{"compound": "GaTl₂Ge₃SiBO₁₂", "space_group": "#82", "method": "HSE06", "theoretical lowest direct bandgap [eV]": 5.28}
{"compound": "TlGdSe₂O₈", "space_group": "#164", "method": "HSE06", "theoretical lowest direct bandgap [eV]": 5.90, "theoretical E_g (with SOC) [eV]": 5.47}
{"compound": "CeSe₂Br₂", "space_group": "#12", "method": "HSE06", "theoretical lowest direct bandgap [eV]": 1.48, "theoretical E_g (with SOC) [eV]": 1.35}
{"compound": "BiInTeO6", "space_group": "P-31c", "method": "HSE06", "theoretical lowest direct bandgap [eV]": 3.68, "theoretical E_g (with SOC) [eV]": 2.92, "theoretical spin-orbit-corrected direct band-gap energy [eV]": 3.24}
{"compound": "AsPO₄", "space_group": "#11", "method": "HSE06", "theoretical lowest direct bandgap [eV]": 6.28, "theoretical E_g (with SOC) [eV]": 6.13}
{"compound": "PdAgF₄", "space_group": "#140", "method": "HSE06", "theoretical lowest direct bandgap [eV]": 0.85}
{"compound": "K3W2Br9", "space_group": "P63/m", "method": "HSEsol", "theoretical lowest direct bandgap [eV]": 2.03, "density [g cm⁻³]": 4.78, "ΔE vs. competing phases [meV per atom]": 37}
{"compound": "WKRb₂Cl₈", "space_group": "#2", "method": "HSE06", "theoretical lowest direct bandgap [eV]": 1.40}
{"compound": "HfCe₃K₃Se₈", "space_group": "#166", "method": "r²SCAN+rVV10", "theoretical lowest direct bandgap [eV]": 0.64, "theoretical E_g (with SOC) [eV]": 0.59}
{"compound": "delafossite AgInO2", "space_group": "R-3m", "method": "PBE0", "theoretical lowest direct bandgap [eV]": 3.26, "experiment": "smallest direct gap = 3.0 eV (3-layer polytype, powder, diffuse reflectance)"}
{"compound": "ScAuCaS₃", "space_group": "#63", "method": "HSE06", "theoretical lowest direct bandgap [eV]": 2.85, "theoretical E_g (with SOC) [eV]": 2.44, "theoretical spin-orbit-corrected direct band-gap energy [eV]": 2.82}
{"compound": "Sr₂IF₃", "space_group": "#12", "method": "HSE06", "theoretical lowest direct bandgap [eV]": 5.29, "theoretical E_g (with SOC) [eV]": 4.96, "theoretical spin-orbit-corrected direct band-gap energy [eV]": 4.96}
{"compound": "Li₈As₂Po", "space_group": "#71", "method": "HSE06", "theoretical lowest direct bandgap [eV]": 1.99, "theoretical E_g (with SOC) [eV]": 1.46, "theoretical spin-orbit-corrected direct band-gap energy [eV]": 1.99}
{"compound": "K4HgSb2", "space_group": "R-3m", "method": "HSE06", "theoretical lowest direct bandgap [eV]": 1.55, "theoretical E_g (with SOC) [eV]": 1.38, "theoretical spin-orbit-corrected direct band-gap energy [eV]": 1.38}
{"compound": "Sc₂ZnS₄", "space_group": "#227", "method": "r²SCANh", "theoretical lowest direct bandgap [eV]": 1.56, "density [g cm⁻³]": 3.26, "ΔE vs. competing phases [meV per atom]": 0, "experiment": "band gap = 2.07 eV (powder, diffuse reflectance)"}
{"compound": "InScMgS₄", "space_group": "#74", "method": "GW (G0W0 from r²SCAN)", "theoretical lowest direct bandgap [eV]": 2.27, "quasiparticle weight at the valence band maximum": 0.76, "spectral weight of the quasiparticle peak at the CBM": 0.78, "theoretical E_g (with SOC) [eV]": 2.25, "theoretical spin-orbit-corrected direct band-gap energy [eV]": 2.25}
{"compound": "C₁₄H₁₆CuF₆N₈O₆S₂", "space_group": "#2", "method": "HSE06", "theoretical lowest direct bandgap [eV]": 4.07}